Computed values

| formula | space group | case | theory | result | lab value |
|---|---|---|---|---|---|
| InAl₂NAs₂ | I4̄m2 | (001)-plane biaxial strain: +2%, cell clamped out of plane | PET-OMat-S (machine-learned potential) | energy relative to the unstrained structure 8.882 meV/atom; avg. in-plane stress (+ = tension) 3.468 GPa | - |
| ScNbP₂Br₂ | Pm | nanosheet, 2-layer | PET-OMAD-S+D3(BJ) (machine-learned potential) | cleavage energy 0.68 J m-2 | - |
| GaHF₂ | I4mm | - | HSE06+D3 | E_f -1.73 eV per atom | - |
| fluorite-type LuH2 | Fm-3m | - | r²SCAN | V/N 10.4 Å³ per atom | volume = 10.62 Å³/atom (diffraction) |
| rock salt CaS | - | +1.2% uniaxial strain parallel to [001] | GGA-PBEsol | bulk modulus B 60 GPa | CaS (Fm-3m): bulk modulus = 64 GPa (high-pressure equation of state) |
| LiZnBO₃ | C2/c | - | r2SCAN, averaged at 300 K | mean hole effective mass mh* 3.66 m_0 | - |
| GeSi₅N₈ | R3̄m | - | r²SCAN | computed minimum direct energy gap 3.030 eV | - |
| CaSmCoO₄ | I4mm | - | r²SCAN | V/N 11.6 Å³ per atom | - |
| CsCl-type MgRh | Pm3̄m | - | GGA-PBEsol | resistivity ρ at 300 K 5.1 micro-ohm cm | - |
| rock salt KF | - | - | r²SCAN | high-frequency dielectric constant ε∞ (r2SCAN) 1.95 | electronic permittivity = 1.9 (square of refractive index) |
| NaSr₂GdTe₄ | I4̄m2 | - | r2SCAN+rVV10 | maximum atomic magnetic moment μ_max 7.03 μB; magnetic polarization J 0.00 T; magnetic energy difference ΔE = E_other − EFM (lowest-energy other order) -4.6 meV per magnetic atom | - |
| MgAl₂S₄ | P3̄m1 | - | r²SCAN | density 2.32 g cm⁻³; energy relative to competing phases 27 meV/atom; cohesive energy of the solid 4.33 eV per atom | - |